DFT results

Crystal; Space group; Case; experiment; Method; Remark; Result
monoclinic WCa₂O₅; No. 5; -; -; DFT (r2SCAN); -; "rms displacement along one axis at 0 K (Ca) 0.047 Å; rms displacement along one axis at 0 K (W) 0.030 Å; rms displacement along one axis at 0 K (O) 0.059 Å"
(1 1 0)-oriented cubic Ti₂Sc₂O₇ surface; No. 227; -; -; r²SCAN+rVV10; "a learned potential puts a cut that couldn't be used 0.69 J/m² lower; the crystal distorts in a learned potential"; "surface semilocal ionisation energy 5.34 eV; surface semilocal electron affinity 2.55 eV"
hexagonal Ni₆Si₂B; No. 189; -; -; DFT (r2SCAN); -; "density 7.73 g/cm³; energy above competing phases -16 meV/atom; cohesive energy 5.29 eV/atom; states at Fermi level 0.41 per eV per atom"
(1 0 1)-oriented tetragonal Ti₅Sb₃ surface; No. 140; film 9.6 angstroms in thickness; -; DFT (r2SCAN); -; "mean distance to the nearest neighbour 2.740 Å; distance between the film's outermost nuclei 8.164 Å; shortest distance between two atoms 2.684 Å"
cubic Sc2O3; Ia-3; Zr on Sc's site next to interstitial H; -; hybrid DFT (HSE06); -; "metastable transition level above valence band (+2/+1) 5.18 eV; metastable transition level below conduction band (+2/+1) 0.52 eV; metastable transition level above valence band (+1/0) 1.72 eV; metastable transition level below conduction band (+1/0) 3.97 eV; metastable transition level above valence band (0/-1) 5.59 eV; metastable transition level below conduction band (0/-1) 0.11 eV"
orthorhombic Tl₃NaBr₄; No. 65; +1% strain applied along the [010] axis; -; hybrid DFT (HSE06); -; calculated band gap 2.77 eV
orthorhombic Zn₂Au₄Pd₃; No. 71; -; -; DFT (r2SCAN); -; states at the Fermi level 0.30 per eV per atom
Cs2Tl3Br5; C2/m; -; -; r²SCAN+rVV10 shifted to the HSE06 gap; -; "onset of direct absorption at 1 per μm 3.68 eV; calculated onset above band gap 0.15 eV; onset of direct absorption at 10 per μm 4.29 eV; direct absorption at 589 nm 0.00 per μm; efficiency of an ideal solar cell 0.5 μm thick by direct absorption 0.6 %"
rhombohedral PbCa₃S₄; No. 166; -; -; hybrid DFT (HSE06); -; calculated least direct gap 3.02 eV
tetragonal InAg₄La₅; No. 123; -; -; DFT (r2SCAN); -; states at the Fermi level 0.73 per eV per atom
monoclinic FeBaN₂; No. 15; -; -; DFT (r2SCAN); -; "largest atomic moment 2.00 μB; magnetisation 0.00 T; lead of parallel spins over the best other order -78 meV per magnetic atom"
orthorhombic BiSrO₂Cl; No. 63; -; band gap = 3.5 eV (powder); hybrid DFT (HSE06); -; calculated least direct gap 4.60 eV
monoclinic CdNaRbCl₄; No. 11; -; -; r²SCAN+rVV10; -; "energy above hull 95 meV/atom; cohesive energy 3.05 eV/atom; density 3.00 g/cm³"
trigonal Ni₃AgO₂F₆; No. 164; -; -; r²SCAN+U; -; calculated band gap 0.00 eV
(101̄0)-oriented trigonal VAgK₂Cl₆ surface; No. 164; film 5.9 angstroms in thickness; -; DFT (r2SCAN); doubtful: the reference from which the result counts may be unsound; surface energy 0.07 J/m2
monoclinic Be₂As₂O₇; No. 15; -; -; DFT (r2SCAN); -; volume 10.9 Å³/atom
cubic ZnCd₃Te₄; No. 215; -; -; hybrid DFT (HSE06); -; "electronic permittivity 7.15; refractive index 2.67; birefringence 0.000; reflectance below the gap 0.208; electronic polarisability 42.2 Å³ per formula unit"
tetragonal GaLaOSe₂; No. 129; -; -; MACE-MPA-0 (machine-learned potential); -; formation energy -1.84 eV/atom
monoclinic PuCa₂NaBr₈; No. 10; -; -; r²SCAN+U; -; magnetic moment 0.42 μB/atom
monoclinic Al₄Ga₂Sr₃; No. 12; -; -; DFT (r2SCAN); -; "reflectance (450 nm) 58 %; reflectance (550 nm) 58 %; reflectance (633 nm) 56 %; reflectance (650 nm) 55 %"
LuVO₄(100) [I4₁/amd]/Ca₂GeO₄(101) [Pnma] heterostructure; -; -; -; r²SCAN+rVV10 with HSE06 band edges; -; "valence offset (film less substrate) -0.44 eV; conduction offset (film less substrate) -1.47 eV"
monoclinic Au₂Sr₆NS; No. 14; -; -; r²SCAN+rVV10; -; "states at the Fermi level per eV per atom of its element (Sr 4d) 0.64; states at the Fermi level per eV per atom of its element (Au 5d) 0.032; states at the Fermi level per eV per atom of its element (N 2p) 0.31; states at the Fermi level per eV per atom of its element (S 3p) 0.14"
Ca5Au2Cd; I4/mcm; -; -; DFT (r2SCAN); -; states at Fermi level with spin-orbit coupling 0.69 per eV per atom
monoclinic MgSrO₄; No. 5; -; -; HSE06+BSE; -; "binding energy of the lowest direct exciton 2.915 eV; energy of the lowest bright exciton 4.555 eV"
tetragonal TiZn₂O₄; No. 91; -; formation enthalpy = -1649.8 kJ/mol (tetragonal, 298 K); SevenNet-l3i5 (machine-learned potential); -; formation energy -2.11 eV/atom
Zr2PdH2; I4/mmm; (101) surface, ending in H over Zr; -; DFT (r2SCAN); -; work function 3.76 eV
cubic ZnO₂; -; +2% (001) biaxial strain; -; DFT (PBEsol); -; lowest optical phonon at the zone centre (negative if imaginary) 120.8 cm⁻¹
rhombohedral Al₂Co₃; No. 166; +1.6% [0001] uniaxial strain, lateral dimensions fixed; -; DFT (r2SCAN); -; magnetic moment 0.69 μB/atom
Ba2PbOs3O12; Cm; -; -; hybrid DFT (HSE06); -; "sizes of the largest moments within atomic spheres (Os) 0.73 μB; sizes of the largest moments within atomic spheres (O) 0.13 μB"
rhombohedral Sn₄Ir₂Ni; No. 166; -; -; DFT (r2SCAN); -; "shear modulus 51.0 GPa; Young's modulus 136 GPa; Poisson ratio 0.33; density 11 g/cm³; hydrostatic bulk modulus 134 GPa; universal anisotropy index 0.73"
orthorhombic CuSc₃Si₂; No. 62; -; -; DFT (r2SCAN); -; formation energy -0.70 eV/atom
monoclinic BAl₂N₃; No. 9; +2% (100) biaxial strain; -; DFT (r2SCAN); -; "energy relative to the unstrained cell 12.46 meV/atom; mean in-plane stress, positive in tension 10.90 GPa"